Simulation summary

compound & space group & method & cell volume per atom [A^3/atom] & experiment \\
\hline
SbP₅O₁₅ & P2₁/m & r²SCAN+rVV10 & 13 & - \\
InPt₂Sc₆ & Immm & DFT (r2SCAN) & 22 & - \\
Cu₆PdGe₂ & Immm & DFT (r2SCAN) & 13 & - \\
Os₂Ca₂Ge₂C & C2/m & DFT (r2SCAN) & 18 & - \\
MoNb₁₀ & C2/m & DFT (r2SCAN) & 18 & - \\
C₁₀H₁₀AuN₂Se₈ & P1̄ & PET-OMAD-S+D3(BJ) (machine-learned potential) & 13 & - \\
Cr₃Ni₂TlCsO₁₂ & P2₁3 & r²SCAN+U & 15 & - \\
L12 Pd₃Ti & Pm3̄m & optB86b-vdW & 15 & volume 13.94 Å³/atom (diffraction) \\